| Crystal | Symmetry | System | Method | Remark | Calculated smallest direct gap [eV] | experiment |
|---|---|---|---|---|---|---|
| GaAl3N4 | P-4m2 | - | PBE0@PBE | - | 5.244 | Al0.75Ga0.25N (alloy, wurtzite, P63mc): band gap 5.25 eV (film, 300 K, deep-UV photoluminescence) |
| wurtzite SiC | - | (10-10) surface, film thickness: 13.3 Å, termination: H | PBE0@PBE | - | 4.647 | bulk SiC (3C, F-43m): smallest direct gap 6.0 eV (298 K) |
| SnO2 | I-42d | (1 1 0) surface, 10.3 Å thick | HSE06@PBE | - | 3.150 | bulk SnO2 (tetragonal, P42/mnm): band gap 3.6 eV |
| LaLuTa2O8 | P2 | - | WC | - | 4.130 | - |
| BaSeO3 | P2_1/m | fixed SrSeO3 cell | PBEsol | - | 3.550 | - |
| AlSb | F-43m | at 2 GPa | PBE0 | - | 3.393 | AlSb (F-43m) at ambient pressure: smallest direct gap 2.3 eV |
| Zn2AsBr | - | sheet, two layers, turned 180°, Br over Br | r2SCAN+rVV10 | doubtful: the gap is so narrow that the bands may be crossed or inverted | 0.077 | - |
| In2SeS | - | sheet, two layers, turned 180°, Se over S | PBE+D3(BJ) | - | 1.346 | - |
| CdSnO3 | R32 | fixed ZnSnO3 cell | r2SCAN+rVV10 | - | 1.671 | unstrained CdSnO3 (Pnma): band gap 3.0 eV (powder) |
| Cs2AuSbCl6 | Fm-3m | fixed Cs2AgSbCl6 cell | HSE06 | - | 2.317 | - |
| Al2SeS | R3m | sheet, 2L | HSE03 | - | 3.121 | - |
| ZnSe | F-43m | fixed ZnS cell | GW (G0W0@PBE) | - | 3.158 | unstrained ZnSe (wurtzite, P63mc): band gap 2.8 eV (300 K, direct) |